First-principles data

Calculations on At₆Cs₂NaY in Fm3̄m with r2SCAN+rVV10 yield a formation energy from the elements of -1.43 eV/atom.

With r2SCAN, we obtain for LaRuGeSi in P21/m a formation energy from the elements of -0.91 eV/atom.

With r2SCAN+U, we obtain for olivine FePO4 in Pnma a formation energy from the elements of -2.19 eV/atom. In the lab, it shows a formation enthalpy of -299.6 kcal/mol (heterosite).

With r2SCAN, we obtain for HfFePd6 in P4/mmm a formation energy from the elements of -0.52 eV/atom.

With r2SCAN+rVV10, we obtain for Cl₃I₄Sb₃Te in P3m1 a formation energy from the elements of -0.55 eV/atom.

Calculations on Al₄Ba₃Zn in P6₃mc with r2SCAN yield a formation energy from the elements of -0.29 eV/atom.

Calculations on Cl₆LaRb₃ in C2/m with AM05 (remark: doubtful: it includes the strain energy of another functional's geometry) yield a formation energy from the elements of -2.28 eV/atom.

Calculations on F₃O₃Rb₃W in R3 with HSE06 yield a formation energy from the elements of -2.57 eV/atom.

Calculations on AuGaSr₄ in P4/mmm with MACE-MPA-0 (machine-learned potential) yield a formation energy from the elements of -0.40 eV/atom.

Calculations on Nb₂O₇Rh in C222₁ with r2SCAN+rVV10 yield a formation energy from the elements of -2.29 eV/atom.

Calculations on S₂Sn in Fd3̄m with HSE06 yield a formation energy from the elements of -0.42 eV/atom. When S2Sn (P-3m1) is measured, the formation enthalpy is -167.4 kJ/mol (298 K).

With PBEsol, we obtain for CdHgSSe in R3̄m (4 + 4 superlattice) a formation energy from the elements of -0.28 eV/atom.

With r2SCAN, we obtain for AgAl(SO4)2 in C2/m a formation energy from the elements of -1.71 eV/atom.

Calculations on CrMo₄Nb in P4/mmm with r2SCAN yield a formation energy from the elements of 0.04 eV/atom.

With revTPSS, we obtain for PrNi in Cmcm a formation energy from the elements of -0.20 eV/atom. As measured, it has a formation enthalpy of -0.291 eV per atom (by direct synthesis calorimetry).

With r2SCAN, we obtain for Ga3B4Sb7 in R3m a formation energy from the elements of 0.25 eV/atom.